With band alignment in G0W0 (on r2SCAN's bands), we obtain for the (010) surface of GaAsSe3 (space group Cmc21, No. 36) a surface G0W0 ionization potential of 5.93 eV and an E_vac − E_CBM (G0W0, most stable face) of 5.08 eV. Calculations on Zn7MgSe8 (space group I-42m, No. 121) with PBEsol yield an effective mass of electrons of 0.10 m0. With HSE06, we obtain for CrSeI (space group Cmcm) a calculated monolayer energy gap of 0.98 eV. With r2SCAN+rVV10, we obtain for WMoSe4 (space group P-6m2) an rms vibrational amplitude of tungsten along a single axis at T = 0 K of 0.027 angstrom, an rms vibrational amplitude of molybdenum along a single axis at T = 0 K of 0.032 angstrom and an rms vibrational amplitude of selenium along a single axis at T = 0 K of 0.037 angstrom. With r2SCAN, we obtain for MnTi3 (space group Immm, No. 71) a density of electronic states at εF of 0.66 per eV per atom. With r2SCAN+rVV10, we obtain for CoSbS4 (space group C2/m, No. 12) an effective mass of electrons of 1.13 m0. Calculations on AlGa2Ni4Zr (space group R-3m, No. 166) with r2SCAN yield a mean Bader atomic volume of zirconium of 13.8 Å3, a mean Bader atomic volume of nickel of 14.9 Å3, a mean Bader atomic volume of gallium of 13.3 Å3 and a mean Bader atomic volume of aluminum of 5.7 Å3. Calculations on PbSb2O6-type SrSb2O6 (space group P-31m) (at 600 K) with r2SCAN yield a lattice thermal conductivity (κl) along [100] of 6.2 W m⁻¹ K⁻¹, a b-axis lattice thermal conductivity of 6.2 W m⁻¹ K⁻¹ and a lattice thermal conductivity along the c axis of 2.4 W m⁻¹ K⁻¹. With r2SCAN, we obtain for SnSr3Br4F4 (space group P4mm, No. 99) a mean Bader atomic volume of strontium of 17.3 Å3, a mean Bader atomic volume of tin of 20.3 Å3, a mean Bader atomic volume of bromine of 34.2 Å3 and a mean Bader atomic volume of fluorine of 13.6 Å3. With r2SCAN, we obtain for Nb2MgRa3O9 (space group P-3m1, No. 164) an electron effective mass in the ab plane of 1.0 m0 and a c-axis electron effective mass of 1.6 m0. Calculations on NiMgBr4 (space group R-3m, No. 166) with r2SCAN+U+rVV10 yield a Ni quadrupolar coupling constant CQ (absolute value) of 0.510 MHz and a highest Ni NQR frequency of 0.255 MHz. Calculations on lithium niobite (space group R3m, No. 160) with r2SCAN yield a bulk elastic modulus of 162 GPa. Calculations on Ba2ZnZrSe5 (space group Cmc21) with r2SCAN+rVV10 shifted to the HSE06 gap yield a refractive index in the long-wavelength limit of 2.64, an ion-clamped dielectric constant of 6.96, an index of refraction at 589 nm of 2.98, a long-wavelength birefringence of 0.187, a double refraction for 589 nm light of 0.356 and a direct absorption edge (α = 1 μm⁻¹) of 1.71 eV. With AFQMC on cohesion (against r2SCAN+rVV10), we obtain for KRbS (space group F-43m, No. 216) an AFQMC correction to the cohesive energy of -0.06 eV per atom. With MACE-MPA-0 (machine-learned potential), we obtain for a neutral O interstitial in Ru3IrCu2Al6 (space group P4/mmm) (48-atom cell, from the pure elements) a formation enthalpy of -2.09 eV. Calculations on AgMgGe2O6 (space group C2/c) with r2SCAN yield an O 2p orbital occupancy per atom of 5.1 and an occupied O 2p band centre relative to the VBM of -3.39 eV. With r2SCAN, we obtain for BaSbF5 (space group Pbcm, No. 57) a (∂Eg/∂T)_V at 300 K of -1.60 meV/K, an electron-phonon zero-point renormalization of the band gap (fixed lattice) of -649 meV and an electron-phonon renormalization of the band gap at 300 K (fixed lattice) of -927 meV. Calculations on L21 GaCo2Ta (biaxial ε∥ = -2.4%, (001) plane) with PET-OMat-S (machine-learned potential) yield a minimum optical phonon frequency ω_min at the Γ point (imaginary modes negative) of 157.3 cm-1. Calculations on Pd3Rh3Zr2 (space group Pmmm, No. 47) with r2SCAN yield a μ_Zr of -0.04 Bohr magnetons. With r2SCAN, we obtain for K2EuIO6 (space group Fm-3m) an unsigned on-site spin magnetic moment (Eu, w/ SOC) of 5.90 Bohr magnetons and a total spin moment (SOC included) of 5.98 μB per formula unit. With r2SCAN, we obtain for the (0001) surface of SRO (space group R-3c, No. 167) (half a layer of Ru termination above SrO3) a site-projected magnetic moment of the outermost Ru atoms of 0.50 Bohr magnetons. Calculations on GaSr3Sb3 (space group P21/c, No. 14) with r2SCAN+rVV10 yield a shear modulus G of 23.9 GPa, a modulus of elasticity of 59.7 GPa, a Poisson's ratio ν of 0.25, a volumetric mass density of 4.93 g/cm^3, a hydrostatic bulk modulus of 39.3 GPa and a universal anisotropy index A^U of 0.18. Measurements on GaSr3Sb3 (P21/c) find a shear modulus of 22.3 GPa (polycrystal, 98% dense, 300 K, ultrasonic sound velocities), a density of 4.92 g/cm³ (monoclinic, from X-ray cell) and a bulk modulus of 39.4 GPa (polycrystal, 98% dense, 300 K, ultrasonic sound velocities). Calculations on Rh7Te (space group Fm-3m) with r2SCAN yield a cell volume per atom of 14.4 Å3/atom. With r2SCAN, we obtain for La4MgGa3 (space group P4/mmm) a R(450 nm) of 62 %, a R(550 nm) of 59 %, a R(633 nm) of 58 % and a R(650 nm) of 58 %. With mTASK, we obtain for Al3NP2 (space group P-4m2, No. 115) (ε = +3% along [001], all other strain components zero) a calculated energy band gap of 1.26 eV. With r2SCAN+rVV10 shifted to the HSE06 gap, we obtain for VOF3 (space group P21/c) a direct absorption edge (α = 1 μm⁻¹) of 4.55 eV, a calculated absorption onset relative to the band gap of 0.08 eV, a direct absorption edge (α = 10 μm⁻¹) of 4.87 eV, a direct contribution to the absorption coefficient at 589 nm of 0.00 per μm and a maximum theoretical PV efficiency for a 0.5-micrometer-thick absorber (direct absorption only) of 0.0 %. With r2SCAN+D3(BJ)-ATM, we obtain for InGaSTe2 (space group Cc) (-1.5% biaxial strain in the (001) plane) a minimum optical phonon frequency ω_min at the Γ point (imaginary modes negative) of 39.45 cm-1, a ⟨ε∞⟩ of 7.662 and a zero-frequency electronic refractive index (directional average) of 2.768. With r2SCAN+rVV10, we obtain for Tl2Cu2MnTe4 (space group C2/m) a density of electronic states at εF of 0.43 per eV per atom. Calculations on GaInLi2O4 (space group I-4, No. 82) with r2SCAN yield a directionally averaged hole effective mass (harmonic mean) of 1.060 m0. Calculations on ScAgBaSe3 (space group Cmcm, No. 63) (300 K) with r2SCAN+rVV10 yield an upper cut-off frequency enclosing 50% of the integrated spectral thermal conductivity κ(ω) for 100 nm grains of 47 cm-1 and an upper cut-off frequency enclosing 90% of the integrated spectral thermal conductivity κ(ω) for 100 nm grains of 145 cm-1. Calculations on Ca3SnO(110) deposited on SrTe(100), lattice match 2 with r2SCAN+rVV10 with HSE06 band edges yield a hole barrier from the film into the substrate of 2.50 eV and an electron barrier from the substrate into the film of 0.538 eV. Calculations on GaTlSeTe (space group R3m, No. 160) with HSE06+D3(BJ) yield a calculated Eg (direct) of 0.160 eV.